First-principles data

W2CoPt (No. 139), (100) facet, 3.8 Å thin film | HSE03+SOC (remark: doubtful: it includes the strain energy of another functional's geometry) | surface formation energy: 3.01 J/m2
TlAgPuCl5 (No. 15) | r²SCAN+rVV10 | enthalpy of formation: -1.67 eV/atom
Mg4Pt2In5 (No. 10) | r²SCAN | atomic volume: 21.0 Å^3/atom
MgNi (No. 194) | r²SCAN | nickel 3d occupation number per atom: 9.0 | centre of gravity of the occupied Ni 3d states with respect to the Fermi energy: -1.58 eV
AgGa2Al5 (I4/mmm) | r²SCAN | intensity reflection coefficient at 450 nm: 87 % | intensity reflection coefficient at 550 nm: 87 % | intensity reflection coefficient at 633 nm: 87 % | intensity reflection coefficient at 650 nm: 87 %
Ag3SeO3F3 (R3), holes | r²SCAN + SOC (remark: The undoped crystal's own electrons and holes change the coefficient by 10 μV/K or more up to 10²¹ per cm³ at 300 K, up to 10²¹ at 600 K and up to 10²¹ at 900 K, and the second set's often at heavier doping and lower temperature too. Those values, of which some even have their sign reversed, hang on the overlap, and on giving electrons and holes the same relaxation time. r2SCAN can close a real gap. HSE06 gives these bands a gap of 0.95 eV; The holes are so heavy that they may hop rather than move in bands, which the calculation assumes) | thermoelectric power at 900 K and a carrier density of 1e+18 cm⁻³: -72 μV/K | thermoelectric power at 900 K and a carrier density of 1e+19 cm⁻³: -72 μV/K | thermoelectric power at 900 K and a carrier density of 1e+20 cm⁻³: -70 μV/K | thermoelectric power at 900 K and a carrier density of 1e+21 cm⁻³: -37 μV/K
Nb3In (No. 123) | HSE06 | atomic volume: 18.7 Å^3/atom [expt.: Nb3In (Pm-3n): volume 18.64 Å³/atom (diffraction)]
Mg3NpN4 (No. 139) | r²SCAN | unsigned on-site spin magnetic moment (Np, w/ SOC): 0.99 μB
ordered InAs0.5P0.5 (No. 122), Ho dopant on an In site, in the growth limit that most favours this defect | r²SCAN+rVV10 with HSE06 band edges | E_form (E_F at midgap): 1.69 eV
Fe3NiSb4 (No. 10) | r²SCAN | bulk modulus K: 82 GPa
ScAuSi (No. 187), (0001) facet, terminated by Sc over Au | r²SCAN | electron work function: 3.09 eV
Y2FeSn2 (C2/m) | HSE06 | calculated VBM–CBM gap: 0.00 eV
BaYCuS3 (Cmcm) | r²SCAN | lattice dilation term of the bandgap temperature coefficient at 300 K: 0.04 meV/K | ΔE_g from zero-point lattice expansion: 6 meV | ΔE_g(300 K) from thermal expansion (incl. zero-point): 15 meV
BaMnO3 (P63mc) | HSE06+D3 (remark: in its own antiferromagnetic order) | magnetization M: 0.00 μB/atom
Sc2HfNb3N6 (C2/m) | r²SCAN | V_zz(Sc): -0.74 ×10²¹ V/m² | asymmetry parameter of the electric field gradient at Sc: 0.37 | magnitude of the Sc quadrupole coupling constant: 3.95 MHz | frequency of the uppermost Sc NQR line: 0.834 MHz | V_zz(Hf): 5.80 ×10²¹ V/m² | asymmetry parameter of the electric field gradient at Hf: 0.42
CaHCl2 (No. 12) | r²SCAN+rVV10 | energy above the convex hull: 38 meV per atom | cohesive energy of the solid: 3.86 eV/atom | D_calc: 2.04 g/cc